Crystal & Symmetry & System & Functional & Remark & Result & expt. \\
\hline
tetragonal Ti3Cu4Zn & P4/mmm & - & r2SCAN & - & bulk modulus K 138 GPa & - \\
monoclinic ordered Hf0.5Ti0.5O2 & P2/c & O-site N, site 4g at 0.25 0.44 0.99 & r2SCAN with HSE06 band edges & further charges may be stable & ZPL energy for electron capture by the 0 charge state 3.26 eV; Franck–Condon shift for electron capture at charge 0 1.19 eV; mean energy of the phonons coupled to electron capture by a center of charge 0 56 meV; lower limit on the Huang–Rhys factor for electron capture by a center of charge 0 21.1; classical energy barrier to non-radiative electron capture by the defect in charge state 0 0.91 eV; peak emission energy E_em for electron capture at charge 0 (if radiative) 2.07 eV & - \\
Ca3In2Si3O12 & Ia-3d & N on O's site & r2SCAN with HSE06 band edges & - & zero-phonon line (ZPL) for hole capture at q = -1 2.98 eV; lattice reorganization energy λ (h⁺ capture, initial q = -1) 1.14 eV; mean phonon energy ħω for hole capture at q = -1 69 meV; lower bound on the Huang–Rhys factor S for hole capture in charge state -1 16.5; classical barrier height E_b for nonradiative h⁺ capture at q = -1 0.75 eV; luminescence peak if a centre of charge -1 captures a hole radiatively 1.84 eV & - \\
tetragonal FeCoGa2 & P4/mmm & - & r2SCAN & - & ε_2 at 3 eV excluding the intraband (Drude) term 13; ε_2 at 5 eV excluding the intraband (Drude) term 11 & - \\
Ni14PtZn & Amm2 & - & r2SCAN with spin–orbit coupling & - & MAE/V 0.25 MJ/m³; magneto-crystalline anisotropy energy E_MCA 0.020 meV per magnetic atom; anisotropy field 0.93 T; dimensionless magnetic hardness (κ) 0.83; theoretical maximum energy product 90 kJ/m³; μ₀M_spin 0.67 T & - \\
CaMoB3 & P21/m & - & r2SCAN & - & Bader partial charge averaged over Ca sites 1.23 e; Bader partial charge averaged over Mo sites 0.77 e; Bader partial charge averaged over B sites -0.67 e & - \\
monoclinic La2TaNbO8 & Cm & 2 + 2 superlattice & r2SCAN & - & ρ 6.875 g cm⁻³; average nearest-neighbor distance 2.020 Å; lattice parameter a 14.68 Å; b-axis length 3.951 Å; lattice constant c 11.32 Å; conventional unit cell angle β 90.01 ° & - \\
orthorhombic RbB2AsO6 & Pna21 & (010) slab & r2SCAN & - & surface energy 0.3 J/m2 & - \\
In2PAs & R-3m & - & GFN1-xTB (tight binding) & - & lowest zone-center optical phonon frequency (negative if imaginary) 23.91 1/cm & - \\
monoclinic KNaS2O5 & P21/m & - & PBEsol & - & θ_D from elastic constants 204.3 K & - \\
tetragonal CO2 & P42/mnm & - & PBEsol+D3(BJ) & - & median of the optical transition energies 9.147 eV & - \\
rhombohedral Ba2Pt6GaSi & R-3m & - & r2SCAN & - & total DOS at the Fermi energy calculated with SOC 0.50 per eV per atom & - \\
La6Pt13Zn4 & Im-3m & - & r2SCAN & - & formation enthalpy -1.1 eV/atom & - \\
monoclinic Y2NiTiO6 & P21/c & - & r2SCAN+U & - & distance to the convex hull 0.0 meV atom⁻¹; ρ 5.62 g cm⁻³ & - \\
tetradymite-type Hf2PTe2 & R-3m & - & r2SCAN+rVV10 & - & total DOS at the Fermi energy calculated with SOC 0.30 per eV per atom & - \\
tetragonal BaPtZnIn2 & P4/nmm & - & r2SCAN & - & ε_2 at 0.5 eV excluding the intraband (Drude) term 62; ε_2 at 0.75 eV excluding the intraband (Drude) term 36; ε_2 at 1 eV excluding the intraband (Drude) term 29; ε_2 at 1.25 eV excluding the intraband (Drude) term 24; ε_2 at 1.5 eV excluding the intraband (Drude) term 25; ε_2 at 2 eV excluding the intraband (Drude) term 16 & - \\
baddeleyite-type HfO2 & - & O-site S neighboring Hf-site Si & r2SCAN & S_O–Si_Hf(+4) has rearranged away from the named sites; a level of S_O–Si_Hf may be missing & pair binding energy (S_O (q = +4) + Si_Hf (q = 0) -> (S_O–Si_Hf) (q = +4), positive means attraction) 3.51 eV & - \\
rhombohedral Bi2TeS2 & R3m & Bi-site Eu, site 3a at 0 0 0.21, in the growth that favours it most & r2SCAN+rVV10 with HSE06 band edges & - & formation energy E_f of the defect with charge +1 for a Fermi level at the top of the valence band 0.74 eV; formation energy E_f of the defect with charge 0 for a Fermi level at the top of the valence band 0.40 eV; formation energy E_f of the defect with charge -1 for a Fermi level at the top of the valence band 1.04 eV; formation energy E_f of the defect with charge -2 for a Fermi level at the top of the valence band 2.59 eV & - \\
hexagonal LaAuGe & P63mc & free holes & r2SCAN with spin–orbit coupling & The undoped crystal's own electrons and holes change the coefficient by 10 μV/K or more up to 10²⁰ per cm³ at 300 K, up to 10²⁰ at 600 K and up to 10²¹ at 900 K, and the second set's often at heavier doping and lower temperature too. Those values, of which some even have their sign reversed, hang on the overlap, and on giving electrons and holes the same relaxation time. r2SCAN can close a real gap & Seebeck coefficient (1e+18 cm⁻³ doping, 300 K) -8 μV K⁻¹; Seebeck coefficient (1e+19 cm⁻³ doping, 300 K) -8 μV K⁻¹; Seebeck coefficient (1e+20 cm⁻³ doping, 300 K) -6 μV K⁻¹; Seebeck coefficient (1e+21 cm⁻³ doping, 300 K) 12 μV K⁻¹ & - \\
orthorhombic MnSb & Pmma & - & r2SCAN & - & Fermi-level density of states 0.47 per eV per atom & - \\
rhombohedral Bi2Te3 & - & on the r2SCAN+rVV10 structure & r2SCAN+rVV10 with independent particles and G0W0's gap, where absorption reaches 1 per μm & - & calculated optical gap E_opt 1.12 eV & band gap = 0.17 eV (rhombohedral tetradymite) \\
Ca2PaRh2 & C2/c & - & r2SCAN & - & 3d-projected local density of states at the Fermi level per eV per calcium atom 0.42; 6d-projected local density of states at the Fermi level per eV per protactinium atom 0.98; 5f-projected local density of states at the Fermi level per eV per protactinium atom 0.57; 4d-projected local density of states at the Fermi level per eV per rhodium atom 0.17 & - \\
Na3C2As & R-3m & - & PBEsol & - & ρ 2.36 g cm⁻³; formation energy ΔE_cp relative to the most competing phases 29 meV atom⁻¹; total density of states (TDOS) at E_F 0.21 per eV per atom & - \\
HfN(100)/ZrRu(100) junction, lattice match 3 & - & - & r2SCAN+rVV10 & - & separation work 3.47 J/m2; d_min (film–substrate) 2.17 Å; ΔΦ (HfN relative to ZrRu) -1.82 eV & - \\
orthorhombic POClF2 & Pnma & - & GW (G0W0@r2SCAN) & - & calculated band gap 10.2 eV & - \\
rhombohedral La3YO6 & R-3 & O-site N, site 18f at 0.03 0.21 0.41 & r2SCAN with HSE06 band edges & - & transition level (2+/0) above E_v 1.57 eV; transition level (2+/0) below E_c 3.81 eV; acceptor level (0/-) above E_v 2.27 eV; acceptor level (0/-) below E_c 3.11 eV & - \\
rhombohedral ScTiN2 & R-3m & - & r2SCAN & - & ρ 4.88 g cm⁻³; formation energy ΔE_cp relative to the most competing phases -1 meV atom⁻¹; crystal binding energy relative to isolated atoms 6.63 eV/atom & - \\
orthorhombic Pd5Se & Cmmm & - & r2SCAN & - & shear modulus G 24.4 GPa; Young's modulus E 69.6 GPa; Poisson ratio (ν) 0.43; ρ 11 g cm⁻³; bulk modulus 162 GPa; elastic anisotropy (universal index) 7.5 & - \\
tetragonal AuZn8 & I4/mmm & - & r2SCAN & elastically unstable & elastic constant C11 107 GPa; elastic constant C12 110 GPa; elastic constant C13 76.5 GPa; elastic constant C33 138 GPa; elastic constant C44 -12.3 GPa; elastic constant C66 26.5 GPa & - \\
hexagonal BaZn(CO3)F2 & P63/m & (0001) slab, top layer F, then Ba, from the bulk band edges & HSE06 & - & surface electron affinity -0.1 eV & - \\
orthorhombic Y2ReRu2 & Immm & - & PBEsol & - & mean atomic volume 20 Å³/atom & - \\
ScPd6Al5 & Cmmm & - & r2SCAN & - & hyperbolic bandwidth 0.00 eV; average imaginary part of the interband relative permittivity (800–2500 nm) 28 & - \\